r2SCAN meta-GGA gives Sr12Ag5In [Immm] an energy above the convex hull of 27 meV/atom, an atomisation energy per atom of 2.34 eV atom⁻¹, a D(EF) of 0.64 per eV per atom, an unrenormalized Sommerfeld coefficient γ0 of 27.2 mJ/(mol K²) and a crystal density of 4.13 g/cm^3.
r2SCAN meta-GGA gives Ca2MgIr2In3 [Cm] an energy above the convex hull of 17 meV/atom, an atomisation energy per atom of 3.93 eV atom⁻¹, a D(EF) of 0.46 per eV per atom, an unrenormalized Sommerfeld coefficient γ0 of 8.72 mJ/(mol K²), a crystal density of 7.76 g/cm^3 and a formation energy with SOC of -0.507 eV atom⁻¹.
PBEsol+DMFT gives BaTi2HfO6 [P4/mmm] an electronic specific-heat coefficient γ of 16.18 mJ/(mol K²).
r2SCAN meta-GGA predicts that MnCoAl2 [P4/mmm] has an energy above the convex hull of 58 meV/atom, an atomisation energy per atom of 4.16 eV atom⁻¹, a D(EF) of 0.34 per eV per atom, an unrenormalized Sommerfeld coefficient γ0 of 3.20 mJ/(mol K²) and a crystal density of 5.58 g/cm^3.
r2SCAN, quasi-harmonic to first order, at constant pressure, with the electrons' part, if any gives Dy8CP6 [Fm-3m] a CP (r²SCAN, T = 300 K) of 348 J/(mol K).
DFT (PBEsol) predicts that Ba2CuO2F [R-3m] has a minimum optical phonon frequency ω_min at the Γ point (imaginary modes negative) of 45.89 cm-1, an average high-frequency dielectric constant of 3.739, a mean linear thermal expansivity at 300 K of 17.39 ×10⁻⁶ K⁻¹, a thermodynamic Grüneisen parameter γth at 300 K of 1.416, a Cp at 300 K of 136.32 J/(mol K) and an entropy at 298.15 K of 205.08 J/(mol K).
r2SCAN meta-GGA gives Y2Ru2Zn [Immm] an energy above the convex hull of 8 meV/atom, an atomisation energy per atom of 4.82 eV atom⁻¹, a D(EF) of 0.67 per eV per atom, an unrenormalized Sommerfeld coefficient γ0 of 7.90 mJ/(mol K²) and a crystal density of 7.43 g/cm^3.
r2SCAN meta-GGA gives YbNi4As2 [P4_2/mnm] an energy above the convex hull of 1 meV/atom, an atomisation energy per atom of 4.37 eV atom⁻¹, a D(EF) of 0.89 per eV per atom, an unrenormalized Sommerfeld coefficient γ0 of 14.70 mJ/(mol K²), a crystal density of 9.63 g/cm^3 and a formation energy with SOC of -0.611 eV atom⁻¹. Experimentally, YbNi4As2 (P42/mnm) has a Sommerfeld coefficient of 95.9 mJ/(mol K²) (below 6 K, from the heat capacity, on a single crystal).